First-principles data

Q: What does DFT-r2SCAN give for Mn₃Co₄Sn (space group I4/mmm, No. 139) (remark: without LO-TO splitting)?
A: The highest optical phonon frequency at Γ is 295 cm⁻¹.

Q: What does PET-OMAD-S (machine-learned potential) give for NbCu₃ (space group Fm3̄m, No. 225) (remark: without LO-TO splitting)?
A: The highest optical phonon frequency at Γ is 235 cm⁻¹.

Task: estimate the DFT-PBEsol result for Pt8Ni (space group I4/mmm) (remark: without LO-TO splitting).
Answer: highest optical phonon frequency at Γ 189 cm⁻¹

Task: estimate the rVV10 result for Sn₃S₂Se₄ (space group P3m1, No. 156) (remark: without LO-TO splitting).
Answer: highest optical phonon frequency at Γ 290 cm⁻¹

Task: estimate the r2SCAN+rVV10 result for anti-Th3P4-type La₄Sb₃ (remark: without LO-TO splitting).
Answer: highest optical phonon frequency at Γ 145 cm⁻¹

Task: estimate the DFT (LDA) result for Mn₂AlPb (space group I4mm, No. 107) (remark: doubtful: differences from other cells or methods may come from unequal k-meshes, smearings or other settings; without LO-TO splitting).
Answer: highest optical phonon frequency at Γ 392 cm⁻¹

Q: What does MACE-MPA-0 (machine-learned potential) give for NiW₃B₄ (space group Cm, No. 8) (shear strain of +5.4% between the [100] and [010] directions) (remark: without LO-TO splitting)?
A: The highest optical phonon frequency at Γ is 586 cm⁻¹.

Q: What does PET-OMat-S (machine-learned potential) give for AgCuIn2Te4 (space group I-42m) (+1% biaxial strain in the (001) plane) (remark: without LO-TO splitting)?
A: The highest optical phonon frequency at Γ is 161 cm⁻¹.

Task: estimate the DFT-PBEsol result for Li₂Ga₂SeTe₃ (space group C2, No. 5) (remark: without LO-TO splitting).
Answer: highest optical phonon frequency at Γ 345 cm⁻¹

Task: estimate the PET-OMAD-S (machine-learned potential) result for Sn7Ge5 (space group Cm) (remark: without LO-TO splitting).
Answer: highest optical phonon frequency at Γ 178 cm⁻¹

Q: What does DFT-HSE06 give for LaB₃O₆ (space group C2/c, No. 15) (remark: without LO-TO splitting)?
A: The highest optical phonon frequency at Γ is 1433 cm⁻¹.

Q: What does r2SCAN+rVV10 give for C₄H₁₄Li₂O₁₂P₄ (space group C2/c, No. 15) (remark: has imaginary modes; without LO-TO splitting)?
A: The highest optical phonon frequency at Γ is 3364 cm⁻¹.

Task: estimate the DFT-r2SCAN result for Cu2MgTiS4 (space group I-42m) (remark: without LO-TO splitting).
Answer: highest optical phonon frequency at Γ 413 cm⁻¹

Task: estimate the DFT-PBEsol result for Cs₂Cd₂SSe₂ (space group C2/m, No. 12) (under biaxial strain of +2% in the (100) plane) (remark: without LO-TO splitting).
Answer: highest optical phonon frequency at Γ 332 cm⁻¹

Q: What does DFT-r2SCAN give for SrSnO₃ (space group Imma, No. 74) (remark: without LO-TO splitting)?
A: The highest optical phonon frequency at Γ is 764 cm⁻¹.

Task: estimate the HSE06+D3 result for ε-InSe (uniaxially strained by +2.4% along [0001]) (remark: without LO-TO splitting).
Answer: highest optical phonon frequency at Γ 230 cm⁻¹
Experiment gives unstrained InSe (P-6m2) a highest zone-centre phonon of 226 cm⁻¹ (Raman scattering).